First-principles data

Within r²SCAN, stishovite (O2Si) is found to have an elastic shear modulus of 226 GPa, an elastic modulus of 546 GPa, a Poisson ratio of 0.21, a D_calc of 4.27 g/cm3, a bulk modulus −V(∂P/∂V) of 303 GPa and a universal anisotropy factor A_U of 0.64. Experiment gives it a shear modulus of 217 GPa (stishovite), a Young's modulus of 536.2 GPa (single crystal, Hill average of measured single-crystal constants), a Poisson's ratio of 0.217 (stishovite, 298 K, isotropic aggregate average from single-crystal elastic constants), a density of 4.2874 g/cm³ (stishovite, 298 K, X-ray diffraction) and a bulk modulus of 288 GPa (stishovite, isothermal, based on K' = 6).
monoclinic Cs5Se4Th (No. 12) was studied in r²SCAN+rVV10, where its magnetic moment per atom equals 0.08 μB per atom.
monoclinic AgAl6Ca2 (No. 12) was studied in r²SCAN, where its elastic shear modulus equals 37.5 GPa, its elastic modulus equals 94.4 GPa, its Poisson ratio equals 0.26, its D_calc equals 3.19 g/cm3, its bulk modulus −V(∂P/∂V) equals 64.7 GPa and its universal anisotropy factor A_U equals 0.29.
tetragonal BaIn5Rh (No. 123) was studied in r²SCAN, where its electronic density of states at the Fermi level N(E_F) equals 0.32 per eV per atom.
Within r²SCAN, Sc3Zr2Al3 (Immm) is found to have an ε″ (interband, 0.5 eV) of 50, an ε″ (interband, 0.75 eV) of 46, an ε″ (interband, 1 eV) of 36, an ε″ (interband, 1.25 eV) of 31, an ε″ (interband, 1.5 eV) of 28 and an ε″ (interband, 2 eV) of 22.
Within r²SCAN, La4Se3S3 (Pm) (1 + 1 superlattice) is found to have a volume per atom of 29.0 Å³ per atom.
Within r²SCAN+rVV10, triclinic C4H11N9O8 (No. 2) is found to have a hull distance of 342 meV per atom, an E_coh of 4.25 eV per atom and a D_calc of 1.77 g/cm3.
Within HSE06+BSE, orthorhombic C5H3I2N (No. 42) is found to have an electron–hole binding energy of the lowest direct excitonic state of 1.460 eV, an optical gap (lowest bright exciton) of 3.151 eV and a RI at 589 nm (incl. excitons) of 2.099.
orthorhombic Cu3Zn8Zr3 (No. 71) was studied in r²SCAN, where its bare Drude plasma energy equals 3.47 eV, its smallest eigenvalue of the unscreened plasma frequency tensor equals 3.03 eV, its lowest plasmon energy equals 14.09 eV, its plasmonic quality factor −ε_1/ε_2 at 633 nm equals 0.21, its opaque-surface solar absorptance α_sol equals 41 % and its visible transmittance T_vis at a film thickness of 10 nm equals 29 %.
C15 Ir2Sc (No. 227) was studied in HSE06, where its formation energy equals -0.83 eV per atom. Measurements on it find a formation enthalpy of -199 kJ/mol (by direct synthesis calorimetry).
Within r²SCAN + spin-orbit coupling, conduction electrons in hexagonal KSbSn (No. 186) (remark: The undoped crystal's own electrons and holes change the coefficient by 10 μV/K or more up to 10¹⁸ per cm³ at 600 K and up to 10¹⁹ at 900 K, and the second set's often at heavier doping and lower temperature too. Those values hang on the gap, and on giving electrons and holes the same relaxation time. r2SCAN usually makes a gap too narrow. HSE06 gives these bands a gap of 0.64 eV) is found to have a peak τ-scaled power factor σS²/τ at 300 K of 17 ×10¹⁰ W/(m K² s), a peak τ-scaled power factor σS²/τ at 600 K of 47 ×10¹⁰ W/(m K² s) and a peak τ-scaled power factor σS²/τ at 900 K of 84 ×10¹⁰ W/(m K² s).
β-Al0.25In0.5Ga1.25O3/β-AlIn0.5Ga0.5O3 on β-Al0.25In0.5Ga1.25O3(001) was studied in a dielectric-dependent hybrid + spin-orbit coupling, where its conduction band offset (β-AlIn0.5Ga0.5O3 relative to β-Al0.25In0.5Ga1.25O3) equals 0.241 eV, its computed E_g(β-Al0.25In0.5Ga1.25O3) equals 4.53 eV and its computed E_g(β-AlIn0.5Ga0.5O3) equals 5.02 eV.
Within r²SCAN+rVV10, cubic CuF6PdRb2 (No. 225) (same cell size and shape as Rb2PdAgF6) (remark: doubtful: the cells may be in different spin or electronic states, so their differences needn't come from the stated change) is found to have a N(E) within ~0.2 eV of E_F of 0.287 states/eV per atom.
Within r²SCAN, monoclinic As4Mn2Ti (No. 12) is found to have a minimum manganese–arsenic bond distance d_min of 2.46 Å and a minimum titanium–arsenic bond distance d_min of 2.57 Å.
orthorhombic GaGeSrZn2 (No. 44) was studied in r²SCAN, where its number of electrons in occupied 3d states per Zn atom equals 10, its occupied Zn 3d band center relative to the Fermi level equals -7.64 eV, its number of electrons in occupied 4s states per Ga atom equals 1.4, its occupied Ga 4s band center relative to the Fermi level equals -6.42 eV, its number of electrons in occupied 4p states per Ga atom equals 2.8 and its occupied Ga 4p band center relative to the Fermi level equals -3.43 eV.
tetragonal Hf2MnRu (No. 123) was studied in r²SCAN, where its formation energy equals -0.42 eV per atom.
Within r²SCAN+rVV10, rhombohedral BiLa2Se (No. 166) is found to have a number of electrons in occupied 5d states per La atom of 2.0, a number of electrons in occupied 4f states per La atom of 0.2, an occupied La 4f band center relative to the Fermi level of -1.95 eV, a number of electrons in occupied 6s states per Bi atom of 1.5, an occupied Bi 6s band center relative to the Fermi level of -10.78 eV and a number of electrons in occupied 6p states per Bi atom of 3.6.
Within r²SCAN+U+rVV10, triclinic CrF3In (No. 2) is found to have a minimum chromium–fluorine bond distance d_min of 1.92 Å and a minimum indium–fluorine bond distance d_min of 2.37 Å.
FePd5Se (P4/mmm) was studied in r²SCAN, where its principal EFG component V_zz at the Fe site equals 3.72 ×10²¹ V/m², its quadrupole asymmetry parameter for iron equals 0.00, its principal EFG component V_zz at the Se site equals 3.42 ×10²¹ V/m² and its quadrupole asymmetry parameter for selenium equals 0.00.
trigonal AcBr6CsMn (No. 163) was studied in r²SCAN+U+rVV10, where its hull distance equals 119 meV per atom, its D_calc equals 4.00 g/cm3 and its ΔH_f (incl. SOC) equals -1.853 eV per atom.
Within r²SCAN+rVV10, R-3m KYS2(10-14) on Fm-3m ThO2(110), fit 2 is found to have a work of separation per unit area of 1.23 J m-2, a d_min (film–substrate) of 2.24 Å and an interfacial dipole energy of 1.18 eV.
Within the study of doping limits (r²SCAN+rVV10, against HSE06's band edges), AgZn2InTe4 (I-42m) is found to have an n-type pinning energy below the CBM of 0.561 eV and a p-type dopability limit above the valence band edge of 0.25 eV.
orthorhombic PdPu2RbS4 (No. 63) was studied in r²SCAN, where its Pd spin moment magnitude (with SOC) equals 0.26 μ_B, its Pu spin moment magnitude (with SOC) equals 4.41 μ_B, its S spin moment magnitude (with SOC) equals 0.10 μ_B and its total spin moment (SOC included) equals 8.86 μB per formula unit.
Within r²SCAN, orthorhombic Cu2LaZn5 (No. 71) is found to have a formation energy of -0.23 eV per atom.